Crystal; Symmetry; System; Theory; Remark; Formation energy per atom [eV/atom]; expt.
K4NiPd3O8; C2/m, #12; -; r²SCAN+U; -; -1.11; -
GaB3N3As; P3m1, #156; -; PBEsol; -; -0.24; -
Th2NpO6; P-3m1, #164; -; r²SCAN+U; -; -4.07; -
CaYP2; R-3m, #166; -; r2SCAN; -; -1.39; -
In2Al2NAs3; P3m1, #156; -; SevenNet-l3i5 (machine-learned potential); -; -0.12; -
Fe4AlGeO8; P213, #198; -; r2SCAN; -; -1.87; -
PbAu7TcSb7F48; P-1, #2; -; r²SCAN+rVV10; -; -2.04; -
Si4GeSn3; Cm, #8; -; SevenNet-l3i5 (machine-learned potential); -; 0.13; -
Ga; Cmcm, #63; -; r2SCAN; -; 0.01; -
Cu2HgSiS2Te2; Fmm2; -; PBEsol; -; -0.23; -
MoSiC2; P3m1, #156; -; r2SCAN; -; 0.11; -
Al3In2NAs4; Imm2, #44; -; HSE06; -; -0.38; -
BaFeP; P4/nmm, #129; -; MACE-MPA-0 (machine-learned potential); -; -0.76; -
Cd4MnTe5; I-4, #82; -; r2SCAN; -; -0.57; -
ZnPd2SiO5; P2/c; -; r2SCAN; -; -1.57; -
Ca4In2O; I41/amd, #141; -; r2SCAN; -; -1.27; -
NaAgO2; C2/c, #15; -; HSE06; -; -0.51; -
La3Zn3Si; Imm2, #44; -; r2SCAN; -; -0.46; -
cubic ZrO2; Fm-3m; -; r²SCAN0; -; -3.78; ZrO2 (phase not stated): formation enthalpy -1100 kJ/mol (293 K)
rutile-type OsO2; -; -; revPBE+D3; -; -0.76; formation enthalpy -295 kJ/mol (tetragonal, 298 K)
Pd5Bi4; I4/m; -; r2SCAN; -; -0.22; -
beta-Na2S2; -; -; PBEsol; -; -0.84; formation enthalpy -398 kJ/mol (powder, 298.15 K, experimental value quoted from the National Bureau of Standards tables)
LuAlSi2; P-3m1, #164; -; PBEsol; -; -0.41; -
Er2TeSe; R3m; -; r²SCAN+rVV10; -; -1.78; -
Mg3MoN4; P-1; -; r2SCAN; -; -0.91; -
RbTl2NbO4; Imm2, #44; -; r2SCAN; -; -1.93; -
GdTi0.25Sc0.75O3; Pnma, #62; substitutionally disordered alloy; r²SCAN+U; -; -3.80; -
V2Pd; Fd-3m, #227; -; r2SCAN; -; -0.07; -
TiMoAl2Si2; F222, #22; -; r2SCAN; -; -0.38; -
Y2Cu2Au; C2/m, #12; -; r2SCAN; -; -0.45; -
Ag3AuHg2O8; P-1, #2; -; PBEsol; doubtful: two programs disagree under PBEsol; -0.18; -
CaIn6Ga2; C2/m; -; r2SCAN; -; -0.13; -